{"compound": "GeBO3", "space_group": "C2, no. 5", "method": "DFT-r2SCAN", "computed direct band gap [eV]": 5.11}
{"compound": "Nb3Sb", "space_group": "Pm-3n", "method": "DFT-PBEsol", "compression modulus [GPa]": 189}
{"compound": "ZnFe2Ti", "space_group": "P4/mmm, no. 123", "system": "cell parameters taken from TiFe2Cd", "method": "DFT-HSE06", "remark": "doubtful", "magnetic moment [μB per atom]": 1.06}
{"compound": "SrMgF4 (strontium magnesium fluoride)", "space_group": "Cmc21, no. 36", "system": "interstitial H atom, in the growth limit that most favours this defect", "method": "r²SCAN with HSE06 band edges", "midgap formation energy [eV]": 1.06}
{"compound": "Zn2HgCd2S5", "space_group": "Cm, no. 8", "method": "SevenNet-0 (machine-learned potential)", "compression modulus [GPa]": 57}
{"compound": "chrome carbide (001) deposited on AlInP2(112) [zincblende (110)]", "method": "r²SCAN+rVV10", "d_min (film–substrate) [angstrom]": 2.24, "potential step due to the interface dipole [eV]": 0.31}
{"compound": "TiGe2O6", "space_group": "C2/c, no. 15", "system": "antisite Ge on the Ti sublattice", "method": "r²SCAN with HSE06 band edges", "remark": "further charges may be stable", "spectral width of the emission at T = 300 K (e⁻ capture, initial q = +1) [eV]": 0.73}
{"compound": "Y2ScCBi", "space_group": "P4/mmm, no. 123", "method": "DFT-r2SCAN", "relative change in magnetic moment per unit volumetric strain, (dM/M)/(dV/V)": 5.92, "bulk modulus [GPa]": 83.7}
{"compound": "WTa3", "space_group": "Cmmm, no. 65", "method": "DFT-r2SCAN", "real part of the dielectric function at 633 nm": 0.04, "imaginary dielectric function ε_2(633 nm)": 15}
{"compound": "SnCdCu2Te4", "space_group": "I-42m, no. 121", "system": "neutral vacant Te site, Te-rich regime", "method": "r²SCAN+rVV10", "change in total magnetization [Bohr magnetons]": 0.0}
{"compound": "TlSbP2Se6", "space_group": "P21, no. 4", "method": "r²SCAN+rVV10", "Tl-site V_zz [×10²¹ V/m²]": -2.46, "(V_xx − V_yy)/V_zz at the Tl site": 0.62, "Sb-site V_zz [×10²¹ V/m²]": -12.2, "(V_xx − V_yy)/V_zz at the Sb site": 0.16, "magnitude of the Sb quadrupole coupling constant [MHz]": 160, "highest zero-field quadrupole resonance frequency of the Sb nuclei [MHz]": 47.6}
{"compound": "BiTaO4 (bismuth tantalate)", "space_group": "Pnna, no. 52", "method": "DFT-HSE06", "computed E_g [eV]": 4.46, "experiment": "BiTaO4 (P-1): band gap 2.77 eV (powder, UV-visible diffuse reflectance)"}
{"compound": "ZnPt4Sr2Ge3", "space_group": "P-4m2, no. 115", "method": "DFT-r2SCAN", "N(E_F) [per eV per atom]": 0.51}
{"compound": "Y3Ta2N6", "space_group": "I4/mmm", "method": "DFT-r2SCAN", "shear modulus μ [GPa]": 90.0, "tensile modulus [GPa]": 233, "Poisson's ratio (μ)": 0.29, "D_calc [g cm⁻³]": 7.84, "bulk modulus [GPa]": 188, "universal anisotropic index": 0.49}
{"compound": "IrLiTl2Cl6", "space_group": "I4/m, no. 87", "method": "DFT-HSE06", "computed E_g [eV]": 2.93}
{"compound": "FeMn2Zr3", "space_group": "P4/mmm, no. 123", "method": "DFT-r2SCAN", "average Bader volume of Zr [Å^3]": 16.5, "average Bader volume of Mn [Å^3]": 20.3, "average Bader volume of Fe [Å^3]": 18.8}